DFT results

LBO (LiB₃O₅) (space group Pna2₁, no. 33) | PET-OMATPES (a learned potential that was trained on r2SCAN), at its own relaxed structure and not DFT's | atomic volume 8.8 Å³ per atom; vs measured: volume = 9.06 Å³/atom (298 K, diffraction)
(100) Pr₂CuO₄ surface (space group I4/mmm, no. 139), 5.9 Å film | PBEsol | mean nearest-neighbour (NN) spacing 2.117 Å | film thickness measured between the outermost atomic centers 3.945 Å | shortest interatomic contact 1.954 Å
BaTeSe₃ (space group P2₁/m, no. 11) | r2SCAN+rVV10 | Ba-site V_zz -3.62 ×10²¹ V/m² | η_Q(Ba) 0.82 | magnitude of C_Q(Ba) 20.7 MHz | highest ν_NQR(Ba) 11.4 MHz | Te-site V_zz -30.6 ×10²¹ V/m² | η_Q(Te) 0.03
(11-1) Ba₂SrWO₆ surface (space group C2/m, no. 12), terminated by O over 2 Ba, from the bulk band edges | r²SCAN | surface ionization energy 4.30 eV
K₄CuV₅O₁₅Cl (space group P4, no. 75) | r²SCAN | K/μ 1.92 | speed of sound (longitudinal) 4.96 km s⁻¹ | transverse sound velocity 2.75 km s⁻¹ | mean sound speed 3.06 km s⁻¹ | Debye temperature θ_D 359 K | minimum lattice contribution to the thermal conductivity 0.90 W m-1 K-1
Ba₃Mg₃In₂Ga (space group P-62m, no. 189), +3% biaxial strain in the (11-20) plane, other dimensions held | LDA | theoretical band-gap energy 0.00 eV
Ca₄AuBi (space group P2₁/m, no. 11) | r²SCAN | Bi-site V_zz -14.3 ×10²¹ V/m² | η_Q(Bi) 0.46 | magnitude of C_Q(Bi) 145 MHz | highest ν_NQR(Bi) 23.8 MHz
MgAg₂In (space group P6₃/mmc, no. 194) | r²SCAN | heat of formation -0.13 eV atom⁻¹
Na2Tm2B2TeO10 (space group P21/c) | r²SCAN | average Bader charge of Na 0.89 e | average Bader charge of Tm 2.26 e | average Bader charge of B 2.41 e | average Bader charge of Te 3.43 e | average Bader charge of O -1.46 e
BaCa₂O₃ (space group P-3m1, no. 164), holes | HSE06 with spin–orbit coupling | Seebeck coefficient S at T = 900 K and doping concentration 1e+18 cm⁻³ 844 μV/K | Seebeck coefficient S at T = 900 K and doping concentration 1e+19 cm⁻³ 646 μV/K | Seebeck coefficient S at T = 900 K and doping concentration 1e+20 cm⁻³ 449 μV/K | Seebeck coefficient S at T = 900 K and doping concentration 1e+21 cm⁻³ 260 μV/K
BiCuGe₂O₆ (space group C2/c, no. 15) | r2SCAN shifted to the HSE06 gap | refractive index extrapolated to infinite wavelength 2.03 | high-frequency relative permittivity 4.11 | 589 nm refractive index 2.11 | zero-frequency electronic birefringence Δn(0) 0.091 | refractive-index anisotropy at 589 nm 0.132 | absorption threshold for vertical transitions at α = 1 μm⁻¹ 2.73 eV
Zr₄MoZn₃ (space group P4/mmm, no. 123) | r²SCAN | C11 178 GPa | C12 99.0 GPa | C13 93.4 GPa | C33 148 GPa | C44 47.8 GPa | C66 66.7 GPa
AgH₂SO₅ (space group P-1, no. 2), neutral Ag monovacancy (site 2 of 2), 36-atom cell | PBE0 (remark: doubtful: the cells may be in different spin or electronic states, so their differences needn't come from the stated change) | theoretical widest band gap in the vicinity of the Fermi level 4.277 eV
KSr₂PuCl₈ (space group P2/m, no. 10) | r2SCAN+rVV10 shifted to the HSE06 gap | absorption threshold for vertical transitions at α = 1 μm⁻¹ 5.96 eV | theoretical blueshift of the absorption onset from the bandgap 2.29 eV | absorption threshold for vertical transitions at α = 10 μm⁻¹ 6.23 eV | direct-transition absorption coefficient α(589 nm) 0.00 per μm | maximum theoretical PV efficiency for a 0.5-micrometer-thick absorber (direct absorption only) 0.0 %
K₃MoH₈ (space group I-42m, no. 121) | HSE06 | theoretical band-gap energy 3.00 eV
Hf2ZrN2 (space group R3m) | r²SCAN | density of electronic states g(E) within roughly 0.2 eV on either side of the Fermi level 0.612 states/eV per atom